Calculated properties

When Li3(N3)Cl2 (C2/m, No. 12) is calculated with r²SCAN, the total (electronic + ionic) dielectric constant is 11.8.

We ran r2SCAN+rVV10 on Ca5MgP4 (Pm, No. 6) and found that its total (electronic + ionic) dielectric constant is 15.1.

When AlF3 (R-3c) is measured, the static permittivity is 6. We ran PBE on alpha-AlF3 (R-3c) and found that its total (electronic + ionic) dielectric constant is 5.0.

When WO(SeO3)2 (P1) is calculated with r2SCAN+rVV10, the total (electronic + ionic) dielectric constant is 27.4.

We ran r²SCAN on Li2BeZnAs2 (P-4m2, No. 115) and found that its total (electronic + ionic) dielectric constant is 19.7.

When Cs3SbO4 (Pnma, No. 62) is calculated with r2SCAN+rVV10, the total (electronic + ionic) dielectric constant is 7.9.

When NaGaCl4 (I-42m, No. 121) is calculated with r2SCAN+rVV10, the total (electronic + ionic) dielectric constant is 7.9.

When La2O2Se (I4/mmm, No. 139) is calculated with r²SCAN, the total (electronic + ionic) dielectric constant is 24.9.

When Rb4CaSb2 (R-3m, No. 166) is calculated with r2SCAN+rVV10, the total (electronic + ionic) dielectric constant is 10.7.

We ran r²SCAN on CuAs2Cl (R3m, No. 160) and found that its total (electronic + ionic) dielectric constant is 9.4.

As measured, unstrained MgSiN2 (Pna21) has a static permittivity of 10 (powder). We ran RPBE on MgSiN2 (P3m1) (+1% biaxial strain in the (0001) plane) (remark: doubtful) and found that its total (electronic + ionic) dielectric constant is 10.2.

When KC4N3 (P-1) is calculated with r²SCAN, the total (electronic + ionic) dielectric constant is 3.7.

We ran PBEsol on MgZnO2 (R3m, No. 160) and found that its total (electronic + ionic) dielectric constant is 7.6.

When AgHF2 (R-3m, No. 166) is calculated with PBE (remark: doubtful), the total (electronic + ionic) dielectric constant is 12.1.

We ran PBEsol on half-Heusler TiCoSb (ε_biax = +2.4% in the (001) plane, all other strains zero) and found that its total (electronic + ionic) dielectric constant is 32.9.

We ran r2SCAN+rVV10 on Hg2As3I (C2/c, No. 15) and found that its total (electronic + ionic) dielectric constant is 20.9.